DFT results

r²SCAN gives Ti2Pt2InSb (I-42d) (at 600 K) a frequency below which phonons contribute 50% of κL in 100 nm grains of 62 cm^-1 and a frequency below which phonons contribute 90% of κL in 100 nm grains of 139 cm^-1.
HSE gives Mn₂TeSe (P6̄m2, #187) a theoretical VBM–CBM gap of 1.56 eV. When Mn2TeSe (alloy, P63mc) is measured, the band gap is 2.7 eV (film, UV-visible optical transmission).
r2SCAN+rVV10 predicts that KAgBeCl₄ (P2₁/m, #11) has an energy above the convex hull of 12 meV atom⁻¹, a crystal binding energy relative to isolated atoms of 3.49 eV/atom and a ρ_calc of 3.08 g/cm³.
r²SCAN predicts that Ti₂AgGa₃ (Imm2, #44) has a CIELAB lightness L* of 73, an a* of 0.00, a CIELAB b* of 1 and a chroma (C*ab) of 1.
r²SCAN predicts that Ca3Zn3Al (Cmcm) has a spectral reflectance R(λ) at 450 nm of 59 %, a spectral reflectance R(λ) at 550 nm of 67 %, a spectral reflectance R(λ) at 633 nm of 70 % and a spectral reflectance R(λ) at 650 nm of 69 %.
r²SCAN predicts that Ba₂Ga₂SiO₇ (P2₁, #4) (remark: signs depend on the cell's orientation) has a d14 of -0.2 pC/N, a d16 of 0.6 pC/N, a d21 of 0.0 pC/N, a d22 of 0.2 pC/N, a d23 of 0.0 pC/N and a d25 of 3.7 pC/N.
r2SCAN+D4 gives Hg₂SO₄ (P2/c, #13) an atomic volume of 16.6 A^3/atom. In the lab, Hg2SO4 (P2/c) shows a volume of 16.59 Å³/atom (295 K, diffraction).
r2SCAN+rVV10 gives Cs₄Y₃NpTe₈ (R3̄m, #166) an average Bader volume of Cs of 40.0 Å3, an average Bader volume of Y of 16.9 Å3, an average Bader volume of Np of 23.9 Å3 and an average Bader volume of Te of 49.6 Å3.
r²SCAN predicts that LaNi (Pnma, #62) has an interband ε2 at 3 eV of 13 and an interband ε2 at 5 eV of 5.6.
r²SCAN gives Ca₃Mg₇Zn₂ (R3̄m, #166) an interband ε2 at 0.5 eV of 128, an interband ε2 at 0.75 eV of 63, an interband ε2 at 1 eV of 43, an interband ε2 at 1.25 eV of 21, an interband ε2 at 1.5 eV of 12 and an interband ε2 at 2 eV of 8.9.
r2SCAN+rVV10 gives Bi₃B₄Br₅(123̄2) (R3, #146) (remark: perhaps lowered by a distortion) a γ_surf of 0.23 J/m².
GGA-PBEsol gives BaPd₂GaSb (P4/nmm, #129) an a-axis lattice constant of 4.627 angstrom, a c lattice constant of 10.34 angstrom, a ρ_calc of 8.124 g/cm³, a ⟨dNN⟩ of 2.790 angstrom and a closest atom–atom distance of 2.557 angstrom.
r²SCAN gives Y₂CoRh (Amm2, #38) an E_f of -0.43 eV/atom.
r²SCAN gives Ca₂ZnP₂ (P2₁/c, #14) a hole effective mass at 24 degrees from the direction perpendicular to the ab plane of 0.51 mₑ, a hole effective mass along the b axis of 0.85 mₑ and a mh* at 14° from [101̄] of 0.95 mₑ.
r²SCAN gives MgZnNI (Pnma) (at 300 K) a phonon thermal conductivity of 2.6 W/mK, an isotope-pure lattice thermal conductivity (LTC) of 2.7 W/mK, a lattice thermal conductivity of a polycrystal with 100 nm grains of 2.1 W/mK, a thermal diffusivity due to phonons of 1.6 mm²/s, an isochoric heat capacity per unit volume of 1.68 MJ/(m³ K) and a Cv-weighted anharmonic phonon linewidth as % of frequency of 2.7.
r²SCAN gives Sc₄ON (Imma, #74) a hydrostatic bulk modulus of 112 GPa.
r2SCAN + spin-orbit coupling predicts that Na₅CrBr₈ (Cmmm, #65) has a spin magnetization μ₀M of 0.09 T.
r²SCAN predicts that Tl₆RuF₁₂ (P1̄, #2) has an atomic volume of 19.3 A^3/atom.
r²SCAN predicts that CuHg₂AlS₄(1 1 0) (I4̄, #82) (outermost layer a half layer of CuHg, subsurface S) has a γ_surf of 0.54 J/m².
r²SCAN predicts that Sr₂RuCoO₆ (C2/m, #12) has a mean density of states in a window of roughly ±0.2 eV centred on EF of 1.059 states/eV per atom.
r²SCAN gives Ca₂CuGa₇ (P4̄m2, #115) an ωp of 4.91 eV, an RMS Fermi velocity of 8.88 ×10⁵ m/s, a product of resistivity and mean free path of 18.9 ×10⁻¹⁶ Ω m², a lowest Drude plasma frequency of 2.29 eV, an ωp,max of 5.79 eV and a ρλ product along the best axis of 13.9 ×10⁻¹⁶ Ω m².
r²SCAN gives TmS (Fm3̄m, #225) a rigidity modulus of 51.3 GPa, an E-modulus of 134 GPa, a ν of 0.30, a ρ_calc of 8.44 g/cm³, a hydrostatic bulk modulus of 112 GPa and an elastic anisotropy index Aᵁ of 3.5.
r2SCAN+U gives SrFe2(SeO3)4 (P2/m) (at 600 K) a median phonon MFP for thermal transport of 11 nm, a median group velocity of heat-carrying phonons of 2.6 km/s and a median phonon scattering time for heat-carrying modes of 4.4 ps.
r2SCAN+U gives MnFeGaO₄ (Imma, #74) (at 300 K) a cubic anharmonic force as a percentage of the harmonic force at classical thermal displacements of 16, a percentage contribution of four-phonon processes to the scattering of heat-carrying phonons of 4 and a percentage of lattice thermal conductivity from wave-like tunnelling of 3.